Be3MnTe4 (space group I-42m) by HSE06 hybrid DFT → cell volume per atom 24.7 Å³ per atom
NaCrVO₆ (space group P3) by r2SCAN meta-GGA → cell volume per atom 11.7 Å³ per atom
ordered Hf₀.₅Ti₀.₅C (space group P4/mmm) by GGA-PBEsol → cell volume per atom 11.1 Å³ per atom
YPd₂Sn (space group Fm3̄m) by GGA-PBEsol → cell volume per atom 18.7 Å³ per atom [measured: volume 18.81 Å³/atom (diffraction)]
PbNi₃O₆ (space group Cmcm) by r2SCAN+rVV10 → cell volume per atom 12.1 Å³ per atom
LuMgCd (space group P63/mmc) by r2SCAN meta-GGA → cell volume per atom 23.6 Å³ per atom
α-Sn (space group Fd-3m), +1% biaxial strain in the (001) plane by r2SCAN meta-GGA → cell volume per atom 35.8 Å³ per atom [measured: unstrained Sn (Fd-3m): volume 34.19 Å³/atom (diffraction)]
KLuTa₂O₇ (space group I4̄m2) by r2SCAN meta-GGA → cell volume per atom 13.5 Å³ per atom